Computed values

- Si8CGe7 (Pmm2), Ga substituting for Si (site 4 of 6), 1 in 16: r²SCAN a 3.817 angstrom, lattice parameter b 7.666 angstrom, lattice parameter c 10.81 angstrom, ⟨d⟩ from the doped site to its 4 NNs 2.374 angstrom, per-atom volume change ΔV/V0 0.313 %
- Ga5NPAs3 (Cm): HSE06 a 12.66 angstrom, lattice parameter b 3.829 angstrom, lattice parameter c 9.347 angstrom, mass density 5.241 g/cm3, average nearest-neighbor distance ⟨dNN⟩ 2.236 angstrom, ∠(a, c) of the conventional cell 120.1 degrees
- BaAgN (C2/c), uniaxially strained by -1.2% along [010]: r²SCAN a 15.35 angstrom, lattice parameter b 5.755 angstrom, lattice parameter c 9.545 angstrom, mass density 6.324 g/cm3, average nearest-neighbor distance ⟨dNN⟩ 2.321 angstrom, d_min(Ba–first shell) 2.763 angstrom
- Ti4GaSn (P-6m2): r²SCAN a 4.622 angstrom, lattice parameter c 5.552 angstrom, mass density 6.141 g/cm3, average nearest-neighbor distance ⟨dNN⟩ 2.690 angstrom, d_min(Ga–first shell) 2.669 angstrom, longest center-to-vertex distance in the Ga coordination polyhedron 2.998 angstrom
- VPd (Pmma), -0.75% uniaxial strain along [100]: PBEsol a 4.290 angstrom, lattice parameter b 2.657 angstrom, lattice parameter c 4.774 angstrom, mass density 9.605 g/cm3, average nearest-neighbor distance ⟨dNN⟩ 2.633 angstrom, d_min(Pd–first shell) 2.633 angstrom
- Sr2PtNiO6 (R-3), La_Sr defect, 1 in every 6 substituted: PBEsol a 5.564 angstrom, lattice parameter c 13.02 angstrom, ⟨d⟩ from the doped site to its 9 NNs 2.549 angstrom, per-atom volume change ΔV/V0 0.602 %
- Co4Pt3Pd (P4/mmm), Ir substituting for Pt (site 1 of 2), 16.7% Ir: PBEsol a 2.652 angstrom, lattice parameter c 14.59 angstrom, ⟨d⟩ from the doped site to its 12 NNs 2.615 angstrom, per-atom volume change ΔV/V0 -0.434 %
- GeSb2Te4 (R3m), Si substituting for Ge, 1 in 4: rev-vdW-DF2 a 4.239 angstrom, ⟨d⟩ from the doped site to its 3 NNs 2.748 angstrom, per-atom volume change ΔV/V0 -0.660 %
- Mg3Al2Si3O12 (Ia-3d): AM05 a 11.492 angstrom [experimental value: a = 11.459 Å (298 K, X-ray powder diffraction at 25 °C)]
- BaBiCuTe3 (Cmcm): r²SCAN a 4.523 angstrom, lattice parameter b 14.71 angstrom, lattice parameter c 11.66 angstrom, mass density 6.785 g/cm3, average nearest-neighbor distance ⟨dNN⟩ 2.893 angstrom
- In3AlSe6 (R3), -1.5% biaxial strain in the (0001) plane: r²SCAN a 6.698 angstrom, lattice parameter c 18.51 angstrom, mass density 5.854 g/cm3, average nearest-neighbor distance ⟨dNN⟩ 2.596 angstrom, d_min(Al–first shell) 2.537 angstrom, longest center-to-vertex distance in the Al coordination polyhedron 2.603 angstrom
- ZrNi6Al (P4/mmm): r²SCAN a 3.665 angstrom, lattice parameter c 7.067 angstrom, mass density 8.230 g/cm3, average nearest-neighbor distance ⟨dNN⟩ 2.499 angstrom
- α-zirconium monosilicide: PBE a 7.015 angstrom, lattice parameter b 3.803 angstrom [experimental value: a = 6.968, b = 3.778, c = 5.291 Å (diffraction, on the paper's own axes)]
- SrMn2Bi2 (I4/mmm), at 0.5 GPa: r²SCAN a 4.391 angstrom, lattice parameter c 14.54 angstrom, mass density 7.290 g/cm3, average nearest-neighbor distance ⟨dNN⟩ 2.983 angstrom, mean Sr-site bond distance (CN = 8) 3.619 angstrom
- HfCuGaAl (Pmmm): r²SCAN a 3.918 angstrom, lattice parameter b 3.948 angstrom, lattice parameter c 4.057 angstrom, mass density 8.962 g/cm3, average nearest-neighbor distance ⟨dNN⟩ 2.781 angstrom
- Ca10Ge16B6O51 (Pba2): vdW-DF3-opt2 a 15.147 angstrom, lattice parameter b 26.424 angstrom, lattice parameter c 4.737 angstrom